With r²SCAN+U+rVV10, we obtain for BaTmCo4O7 [P1, triclinic] a mean atomic volume of 13.3 Å^3/atom.

Calculations on HgAl2Ga2Sb4Te [Pm, monoclinic] with r2SCAN yield a mean atomic volume of 30.3 Å^3/atom.

With r2SCAN, we obtain for MgPtO3 [R3c] a mean atomic volume of 10.5 Å^3/atom.

Calculations on LuGaAl2S6 [R3m, rhombohedral] with PBEsol yield a mean atomic volume of 21.0 Å^3/atom.

With PBEsol, we obtain for Sn3Si4C2Ge5 [R3m, rhombohedral] a mean atomic volume of 20.6 Å^3/atom.

With r2SCAN, we obtain for Nb2IrPd2 [Immm, orthorhombic] a mean atomic volume of 15.7 Å^3/atom.

With r2SCAN, we obtain for Ag4In5 [C2/m] a mean atomic volume of 22.1 Å^3/atom.

With PET-MAD-S 1.6 (machine-learned potential), we obtain for Y3Rh2In [P4/mmm] a mean atomic volume of 22.2 Å^3/atom.

Calculations on Sn3PbTe4 [Pm-3m, cubic] with PBEsol yield a mean atomic volume of 31.5 Å^3/atom.

Calculations on C15H17ClN2 [P-1, triclinic] with r²SCAN+rVV10 yield a mean atomic volume of 8.9 Å^3/atom.

Calculations on CaSc2O4 [Pnma] with r²SCAN+rVV10 yield a mean atomic volume of 11.6 Å^3/atom. When it is measured, the volume is 12.20 Å³/atom (diffraction).

With r²SCAN+rVV10, we obtain for Cs2SnPoSe2 [C2/m, monoclinic] a mean atomic volume of 41.8 Å^3/atom.

Calculations on Rb3Y18Sn4Se17 [P1, triclinic] with r2SCAN yield a mean atomic volume of 27.1 Å^3/atom.

Calculations on PICl6 [P-421m, tetragonal] with r²SCAN+D3(BJ) yield a mean atomic volume of 30.2 Å^3/atom.

With r²SCAN+rVV10, we obtain for Cs2NbCl2F4 [C2/m, monoclinic] a mean atomic volume of 23.3 Å^3/atom.

Calculations on LiAuH2 [R-3m] (-1.5% uniaxial strain along [0001]) with WC yield a mean atomic volume of 10.2 Å^3/atom.